[r2SCAN] CdHfLi2MgO5 (space group C2): ρ = 6.40 g/cc, energy relative to the most stable decomposition products = 68 meV per atom, atomisation energy per atom = 5.23 eV atom⁻¹
[r2SCAN] NdRhSi3 (space group I4mm), (101) face, outermost layer a half layer of Nd, subsurface Si: vacuum work function = 3.08 eV
[r²SCAN+rVV10] ordered BiSBr0.5Cl0.5 (space group Pmm2): average Bader volume per Bi atom = 21.8 Å^3, average Bader volume per S atom = 29.9 Å^3, average Bader volume per Br atom = 37.5 Å^3, average Bader volume per Cl atom = 32.4 Å^3
[r2SCAN] Bi2GeO5 (space group Cm): centroid of the Bi-projected phonon DOS = 101 cm⁻¹, centroid of the Ge-projected phonon DOS = 284 cm⁻¹, centroid of the O-projected phonon DOS = 418 cm⁻¹
[r2SCAN] half-Heusler NiSnTh: modulus of rigidity (G) = 53 GPa, modulus of elasticity in tension = 136 GPa
[HSE06] ScVPt2Sn2 (space group Pmn21), (001) surface, ending in Pt over ScVSn2, from the bulk band edges: surface electron affinity χ = 3.92 eV
[r²SCAN+rVV10] C18H15Br2Sb (space group Fdd2): E_form = 0.01 eV atom⁻¹
[r2SCAN] CoSi3Tb (space group I4mm): ρλ figure of merit along the worst transport axis = 19.8 ×10⁻¹⁶ Ω m²
[r²SCAN+D3(BJ)] ordered MoSe0.5Te1.5 (space group Pm), under uniaxial strain of -1.5% in the [100] direction: largest Se–ligand distance in the first coordination shell = 2.521 Å, avg. transverse strain ε_T = 0.625 %
[r2SCAN] SSeZr (space group Pnma): Debye temperature derived from elastic moduli = 313.7 K
[r2SCAN] Au2BiSr5 (space group I4/mcm): V/N = 35.1 Å³/atom
[HSE06 + spin-orbit coupling] hexagonal B2Mg: undoped Seebeck coefficient at 300 K = 3 uV/K, undoped Seebeck coefficient at 600 K = 5 uV/K, undoped Seebeck coefficient at 900 K = 8 uV/K
[r2SCAN] ordered TiVGe0.5Si0.5 (space group P4mm), (101) face, outermost layer V, subsurface Ge: vacuum work function = 3.90 eV
[r²SCAN+U] La3Mo14O30 (space group P1): B_0 = 126 GPa
[r²SCAN+rVV10] CuKPaTe3 (space group Cmcm): electric field gradient V_zz at K = 0.34 ×10²¹ V/m², K-site field-gradient asymmetry parameter = 0.20, unsigned quadrupole coupling constant (QCC) of K = 0.490 MHz, highest NQR transition frequency for K = 0.246 MHz, electric field gradient V_zz at Cu = -0.26 ×10²¹ V/m², Cu-site field-gradient asymmetry parameter = 0.25
[optB88-vdW] AlRh7 (space group Fm-3m): E_form = -0.27 eV atom⁻¹
[r2SCAN] Al3Co3CuRu (space group P4mm): V/N = 12.3 Å³/atom
[r²SCAN+rVV10] SnTe (space group P63mc): V/N = 40.1 Å³/atom [measured: SnTe (Fm-3m): volume 31.45 Å³/atom (diffraction)]
[r2SCAN] F5KNaNbO (space group P4/nmm): V/N = 16.6 Å³/atom [measured: F5KNaNbO (Pna21): volume 15.75 Å³/atom (153 K, diffraction)]
[r2SCAN] CMg23Pr6 (space group Fm-3m): reflectance at a wavelength of 450 nm = 71 %, reflectance at a wavelength of 550 nm = 62 %, reflectance at a wavelength of 633 nm = 65 %, reflectance at a wavelength of 650 nm = 64 %
[r2SCAN] Bi2PtRuZr2 (space group I-42d), at T = 600 K: phononic part of the thermal conductivity for heat flow along the crystallographic a axis = 4.2 W m-1 K-1, LTC along the b-axis = 4.2 W m-1 K-1, κ_ph ∥ c = 4.0 W m-1 K-1
[r2SCAN] B2C2Ni2ScY (space group P4mm): electric field gradient V_zz at Y = 5.15 ×10²¹ V/m², Y-site field-gradient asymmetry parameter = 0.00, electric field gradient V_zz at Sc = 0.47 ×10²¹ V/m², Sc-site field-gradient asymmetry parameter = 0.00, unsigned quadrupole coupling constant (QCC) of Sc = 2.49 MHz, highest NQR transition frequency for Sc = 0.533 MHz
[r²SCAN+D3(BJ)] bcc SF6 (space group Im-3m), at 2 GPa: lowest optical phonon frequency at Γ (imaginary shown as negative) = -58.59 cm⁻¹
[PET-OMAD-S (machine-learned potential)] CuMg2Sc3 (space group P4/mmm), Ag_Mg, substitution level 1/8: ΔE_sub = -0.51 eV
[r2SCAN] AlMg3Mo5NaO20 (space group P-1): conduction-band effective mass = 29.00 mₑ
[r²SCAN+rVV10 with HSE06 band edges] SSe2 (space group C2), H_i: (+1/0) donor level above the valence band = 0.60 eV, (+1/0) donor level below the conduction band = 1.44 eV, (0/−1) acceptor level above the valence band = 1.08 eV, (0/−1) acceptor level below the conduction band = 0.96 eV
[r²SCAN+D3(BJ)] C6H4S4 (space group P21/c), at p = 1.5 GPa: unit-cell parameter a = 13.31 Å, lattice constant b = 3.740 Å, lattice parameter c = 17.54 Å, ρ = 1.954 g/cc, average nearest-neighbor distance = 1.305 Å, shortest center-to-vertex distance in the S coordination polyhedron = 1.733 Å
[r²SCAN + spin-orbit coupling] BCs2HO3 (space group Pnma): r2SCAN band gap with spin-orbit coupling = 3.74 eV
[r²SCAN+rVV10] CsCu2Br3 (space group Cmcm), (311) surface: surface energy = 0.26 J/m^2
[r²SCAN+U] CrErO6Te (space group P-31c), at T = 300 K: upper cut-off frequency enclosing 50% of the integrated spectral thermal conductivity κ(ω) for 100 nm grains = 91 cm⁻¹, upper cut-off frequency enclosing 90% of the integrated spectral thermal conductivity κ(ω) for 100 nm grains = 309 cm⁻¹
[r2SCAN] In2Pd5 (space group Cccm): ρ = 10.80 g/cc, average nearest-neighbor distance = 2.742 Å, unit-cell parameter a = 6.549 Å, lattice constant b = 12.52 Å, lattice parameter c = 5.714 Å, first-shell ⟨d⟩ at the Pd site = 2.830 Å
[LAK] ordered Ge0.5SiSn0.5PbC2 (space group P1), under uniaxial strain of +0.5% in the [001] direction: calculated smallest valence-to-conduction band gap at the same k-point = 0.957 eV